DFT results

formula & symmetry & system & method & result & experiment \\
\hline
Mg5Mn2O7 & I4/mmm & double counting: following, kelvin: 600 & PBEsol+DMFT at 600 K, paramagnetic & calculated energy gap of the paramagnetic state from dynamical mean-field theory 3.5 eV; maximum single-axis long-lived local moment of the paramagnetic phase from DMFT 4.8 μ_B; maximum DMFT instantaneous local moment √⟨m_z²⟩ 4.84 μ_B & - \\
Co2SiO4 & I-42d & double counting: following, kelvin: 600 & PBEsol+DMFT at 600 K, paramagnetic & calculated energy gap of the paramagnetic state from dynamical mean-field theory 4.7 eV; maximum single-axis long-lived local moment of the paramagnetic phase from DMFT 2.9 μ_B; maximum DMFT instantaneous local moment √⟨m_z²⟩ 2.90 μ_B & - \\
La₂Mn₆O₉ & #148 & double counting: following, kelvin: 600 & PBEsol+DMFT at 600 K, paramagnetic & calculated energy gap of the paramagnetic state from dynamical mean-field theory 3.1 eV; maximum single-axis long-lived local moment of the paramagnetic phase from DMFT 4.8 μ_B; maximum DMFT instantaneous local moment √⟨m_z²⟩ 4.86 μ_B & - \\
MnSiF6 & R-3 & double counting: following, kelvin: 600 & PBEsol+DMFT at 600 K, paramagnetic & calculated energy gap of the paramagnetic state from dynamical mean-field theory 7.9 eV; maximum single-axis long-lived local moment of the paramagnetic phase from DMFT 4.9 μ_B; maximum DMFT instantaneous local moment √⟨m_z²⟩ 4.94 μ_B & - \\
rhombohedral CrBr₃ & - & double counting: following, kelvin: 600 & PBEsol+DMFT at 600 K, paramagnetic & calculated energy gap of the paramagnetic state from dynamical mean-field theory 1.6 eV; maximum single-axis long-lived local moment of the paramagnetic phase from DMFT 3.1 μ_B; maximum DMFT instantaneous local moment √⟨m_z²⟩ 3.31 μ_B & CrBr3 (R-3): optical gap = 1.48 eV (1.6 K, photoluminescence) \\
KNiO₂ & #14 & double counting: following, kelvin: 600 & PBEsol+DMFT at 600 K, paramagnetic & calculated energy gap of the paramagnetic state from dynamical mean-field theory 0.0 eV; maximum single-axis long-lived local moment of the paramagnetic phase from DMFT 1.0 μ_B; maximum DMFT instantaneous local moment √⟨m_z²⟩ 1.39 μ_B & - \\
RaMnO₂ & #63 & double counting: following, kelvin: 600 & PBEsol+DMFT at 600 K, paramagnetic & calculated energy gap of the paramagnetic state from dynamical mean-field theory 0.0 eV; maximum single-axis long-lived local moment of the paramagnetic phase from DMFT 2.9 μ_B; maximum DMFT instantaneous local moment √⟨m_z²⟩ 3.10 μ_B & - \\
Co(OH)₂ & #12 & double counting: following, kelvin: 600 & PBEsol+DMFT at 600 K, paramagnetic & calculated energy gap of the paramagnetic state from dynamical mean-field theory 4.0 eV; maximum single-axis long-lived local moment of the paramagnetic phase from DMFT 2.9 μ_B; maximum DMFT instantaneous local moment √⟨m_z²⟩ 2.90 μ_B & - \\
BaY₂NiO₅ & #71 & double counting: following, kelvin: 600 & PBEsol+DMFT at 600 K, paramagnetic & calculated energy gap of the paramagnetic state from dynamical mean-field theory 2.7 eV; maximum single-axis long-lived local moment of the paramagnetic phase from DMFT 1.9 μ_B; maximum DMFT instantaneous local moment √⟨m_z²⟩ 1.90 μ_B & BaY2NiO5 (Immm): band gap = 2.3 eV (photoemission and inverse photoemission) \\
CaCr₂O₄ & #63 & double counting: following, kelvin: 600 & PBEsol+DMFT at 600 K, paramagnetic & calculated energy gap of the paramagnetic state from dynamical mean-field theory 2.6 eV; maximum single-axis long-lived local moment of the paramagnetic phase from DMFT 2.9 μ_B; maximum DMFT instantaneous local moment √⟨m_z²⟩ 3.05 μ_B & - \\
LaAcNiGaO₆ & #8 & double counting: following, kelvin: 600 & PBEsol+DMFT at 600 K, paramagnetic & calculated energy gap of the paramagnetic state from dynamical mean-field theory 0.0 eV; m*/m_band (DMFT) 4.7; DMFT-calculated electronic heat capacity coefficient per f.u. 53.6 mJ/(mol K²); maximum single-axis long-lived local moment of the paramagnetic phase from DMFT 0.9 μ_B; maximum DMFT instantaneous local moment √⟨m_z²⟩ 1.37 μ_B & - \\
Na₂NiAlO₄ & #12 & double counting: following, kelvin: 600 & PBEsol+DMFT at 600 K, paramagnetic & calculated energy gap of the paramagnetic state from dynamical mean-field theory 0.0 eV; maximum single-axis long-lived local moment of the paramagnetic phase from DMFT 1.0 μ_B; maximum DMFT instantaneous local moment √⟨m_z²⟩ 1.37 μ_B & - \\
Ni₁₀Si₃O₁₆ & #166 & double counting: following, kelvin: 600 & PBEsol+DMFT at 600 K, paramagnetic & calculated energy gap of the paramagnetic state from dynamical mean-field theory 5.2 eV; maximum single-axis long-lived local moment of the paramagnetic phase from DMFT 1.9 μ_B; maximum DMFT instantaneous local moment √⟨m_z²⟩ 1.92 μ_B & - \\
BiI3-type CrCl₃ & - & double counting: following, kelvin: 600 & PBEsol+DMFT at 600 K, paramagnetic & calculated energy gap of the paramagnetic state from dynamical mean-field theory 2.0 eV; maximum single-axis long-lived local moment of the paramagnetic phase from DMFT 3.0 μ_B; maximum DMFT instantaneous local moment √⟨m_z²⟩ 3.21 μ_B & CrCl3 (R-3): optical gap = 1.76 eV (single crystal, low-temperature absorbance) \\
CdCl2-type NiI₂ & - & double counting: following, kelvin: 600 & PBEsol+DMFT at 600 K, paramagnetic & calculated energy gap of the paramagnetic state from dynamical mean-field theory 3.3 eV; maximum single-axis long-lived local moment of the paramagnetic phase from DMFT 1.8 μ_B; maximum DMFT instantaneous local moment √⟨m_z²⟩ 1.89 μ_B & NiI2 (R-3m): band gap = 1.8 eV (single crystal, 100 K, photoconductivity) \\
CsFeTaTe₄ & #82 & double counting: following, kelvin: 600 & PBEsol+DMFT at 600 K, paramagnetic & calculated energy gap of the paramagnetic state from dynamical mean-field theory 0.9 eV; maximum single-axis long-lived local moment of the paramagnetic phase from DMFT 3.8 μ_B; maximum DMFT instantaneous local moment √⟨m_z²⟩ 3.86 μ_B & - \\
LiMnS₂ & #12 & kelvin: 600 & PBEsol+DMFT at 600 K, paramagnetic & calculated energy gap of the paramagnetic state from dynamical mean-field theory 0.5 eV; maximum single-axis long-lived local moment of the paramagnetic phase from DMFT 4.0 μ_B; maximum DMFT instantaneous local moment √⟨m_z²⟩ 4.14 μ_B & - \\
RbLiFeTe2 & I-4m2 & kelvin: 600 & PBEsol+DMFT at 600 K, paramagnetic & calculated energy gap of the paramagnetic state from dynamical mean-field theory 1.6 eV; maximum single-axis long-lived local moment of the paramagnetic phase from DMFT 3.8 μ_B; maximum DMFT instantaneous local moment √⟨m_z²⟩ 3.85 μ_B & - \\
Na₃FeO₄ & #13 & double counting: following, kelvin: 600 & PBEsol+DMFT at 600 K, paramagnetic & calculated energy gap of the paramagnetic state from dynamical mean-field theory 1.5 eV; maximum single-axis long-lived local moment of the paramagnetic phase from DMFT 2.9 μ_B; maximum DMFT instantaneous local moment √⟨m_z²⟩ 3.20 μ_B & - \\
MnB₂O₄ & #7 & double counting: following, kelvin: 600 & PBEsol+DMFT at 600 K, paramagnetic & calculated energy gap of the paramagnetic state from dynamical mean-field theory 6.3 eV; maximum single-axis long-lived local moment of the paramagnetic phase from DMFT 4.9 μ_B; maximum DMFT instantaneous local moment √⟨m_z²⟩ 4.88 μ_B & - \\
Li₂NiAlO₄ & #2 & double counting: following, kelvin: 600 & PBEsol+DMFT at 600 K, paramagnetic & calculated energy gap of the paramagnetic state from dynamical mean-field theory 0.0 eV; maximum single-axis long-lived local moment of the paramagnetic phase from DMFT 1.0 μ_B; maximum DMFT instantaneous local moment √⟨m_z²⟩ 1.34 μ_B & - \\
MnTcO₃ & #148 & double counting: following, kelvin: 600 & PBEsol+DMFT at 600 K, paramagnetic & calculated energy gap of the paramagnetic state from dynamical mean-field theory 1.8 eV; maximum single-axis long-lived local moment of the paramagnetic phase from DMFT 4.8 μ_B; maximum DMFT instantaneous local moment √⟨m_z²⟩ 4.83 μ_B & - \\
Cr2BrCl5 & Cm & double counting: following, kelvin: 600 & PBEsol+DMFT at 600 K, paramagnetic & calculated energy gap of the paramagnetic state from dynamical mean-field theory 2.0 eV; maximum single-axis long-lived local moment of the paramagnetic phase from DMFT 3.1 μ_B; maximum DMFT instantaneous local moment √⟨m_z²⟩ 3.23 μ_B & - \\
Cs₂NiFeO₄ & #82 & double counting: following, kelvin: 600 & PBEsol+DMFT at 600 K, paramagnetic & calculated energy gap of the paramagnetic state from dynamical mean-field theory 3.1 eV; maximum single-axis long-lived local moment of the paramagnetic phase from DMFT 4.6 μ_B; maximum DMFT instantaneous local moment √⟨m_z²⟩ 4.59 μ_B & - \\